PBEsol run on TaAlSi [P3212] finished: bulk resistivity at room temperature = 32.0 μΩ·cm
r²SCAN+DMFT at 600 K with a fixed double counting run on CdHgMn₂ [#123], double counting: fixed, bands: r2scan, kelvin: 600 finished: DMFT magnetic-ion character of the band-edge states (lesser of the two edge values, 0 if there is no gap or a broad band defines it) = 0.00 %, site-averaged persistent magnetic moment μ_Mn in DMFT = 3.54 μB
r2SCAN run on Ti3Pd2In2 [R-3m] finished: shortest Ti–Pd distance = 2.64 Å, shortest Pd–In distance = 2.73 Å, smallest titanium–titanium separation d_min = 2.80 Å
r2SCAN run on VGaS₄ [#30] finished: lowest zone-center optical phonon frequency (negative if imaginary) = -79.74 cm⁻¹
r2SCAN run on Zn₇Cu₂Ca₃ [#166] finished: width of the hyperbolic frequency range = 0.00 eV, mean interband ε″ (800–2500 nm) = 45
r²SCAN+rVV10 run on tetragonal LaCuOSe(102) with a cubic CdS(110) overlayer finished: work per unit area to separate the interface into two free surfaces = 0.814 J m-2, smallest cross-interface atomic separation = 2.26 Å, interface dipole = 0.971 eV
r²SCAN with spin–orbit coupling run on double perovskite barium lutetium tantalate, p-type transport finished: max. power factor/τ (T = 300 K) = 22 ×10¹⁰ W/(m K² s), max. power factor/τ (T = 600 K) = 40 ×10¹⁰ W/(m K² s), max. power factor/τ (T = 900 K) = 45 ×10¹⁰ W/(m K² s)
r²SCAN+rVV10 run on C₂H₆AlCl₃Te [#57] finished: hole mass along the b-axis = 1.1 mₑ, hole effective mass along a = 5.8 mₑ, hole effective mass along the c axis = 27 mₑ
HSE06 run on WHf₄C₂N₃ [#107] finished: computed energy gap = 0.00 eV
r2SCAN run on SnAlGa₂ [#166] finished: Im ε_inter at ħω = 3 eV = 11, Im ε_inter at ħω = 5 eV = 2.4
r2SCAN run on c-diindium trioxide, Hf_In-F_O pair finished: binding energy of the complex (energy released on pairing) for F_O⁺ + Hf_In⁺ → (F_O–Hf_In)²⁺ = -0.50 eV
r2SCAN run on HgMg₂S₃ [#43] finished: highest lattice vibrational frequency = 402 cm⁻¹, highest zone-center longitudinal optical phonon frequency = 402 cm⁻¹, phonon band centre = 215 cm⁻¹, Debye temperature from the first moment of the phonon density of states = 412 K, width of the widest forbidden frequency range between phonon bands = 23 cm⁻¹, ZPVE = 39.9 meV atom⁻¹
r²SCAN+rVV10 run on Au₂BaGeTe₄ [#23], (001) surface, terminated by AuTe₂ over BaGe finished: surface relaxation Δz of the outer Au atoms (relative to the slab center, outward positive) = 0.02 Å, surface relaxation Δz of the outer Te atoms (relative to the slab center, outward positive) = 0.09 Å
HSE06 run on rock-salt TlCl [Fm-3m], -2% biaxial strain in the (110) plane finished: lowest zone-center optical phonon frequency (negative if imaginary) = 62.25 cm⁻¹
PBEsol run on Rb2SiSb2 [Ibam], +1% biaxial strain in the (010) plane finished: energy relative to the unstrained structure = 1.042 meV atom⁻¹, average in-plane stress (tensile positive) = 0.428 GPa
r²SCAN+rVV10 run on cubic GeTe(100) with a tetragonal BaHI(001) overlayer finished: work per unit area to separate the interface into two free surfaces = 0.23 J m-2, smallest cross-interface atomic separation = 3.52 Å, interface dipole = -0.14 eV
r2SCAN run on Fe₂BaP₂ [#139] finished: Fermi-level DOS projected onto Ba 5d orbitals (per eV per Ba atom) = 0.13, Fermi-level DOS projected onto Fe 3d orbitals (per eV per Fe atom) = 0.18, Fermi-level DOS projected onto P 3p orbitals (per eV per P atom) = 0.043
r²SCAN+rVV10 shifted to the HSE06 gap run on Ba₃TeS₂ [#71] finished: computed E_onset − Eg = 0.24 eV, direct optical absorption onset E_onset at 10 μm⁻¹ = 3.16 eV, direct optical absorption coefficient α at λ = 589 nm = 0.00 per μm, ideal solar cell efficiency η (thickness L = 0.5 μm, direct absorption) = 7.4 %
r²SCAN+U run on C2/c clinoferrosilite (iron(II) metasilicate) finished: V/N = 11.2 Å^3/atom [experiment: FeSiO3 (Pbca): volume = 10.94 Å³/atom (297 K, diffraction)]
r2SCAN run on V₂CdCs₂O₆Cl₂ [#8] finished: C44 = 16.0 GPa, C55 = 12.8 GPa, C66 = 18.5 GPa, C15 = 3.7 GPa, C25 = -2.5 GPa, C35 = 0.6 GPa
r²SCAN+U run on CoAsO4 [Imma] finished: splitting of the top two valence bands = 0.00 eV
r²SCAN+rVV10 run on C₁₄H₁₃BrClN₃O₃ [#2] finished: N 2p electron count per atom (filled states) = 3.4, barycentre of the filled part of the N 2p band referenced to the valence band edge Ev = -4.91 eV, Br 4p electron count per atom (filled states) = 5.0, barycentre of the filled part of the Br 4p band referenced to the valence band edge Ev = -2.51 eV, Cl 3p electron count per atom (filled states) = 5.1, barycentre of the filled part of the Cl 3p band referenced to the valence band edge Ev = -3.29 eV
SG4 run on Pt₃La [#221] finished: density of electronic states g(E) within roughly 0.2 eV on either side of the Fermi level = 0.639 states/eV per atom
r2SCAN run on Al₇Co₂Mn₂ [#12] finished: Mn 3d electron count per atom (filled states) = 5.9, band center ε_3d − EF of occupied Mn states = -2.32 eV, Co 3d electron count per atom (filled states) = 8.0, band center ε_3d − EF of occupied Co states = -1.98 eV, Al 3p electron count per atom (filled states) = 2.3, band center ε_3p − EF of occupied Al states = -4.02 eV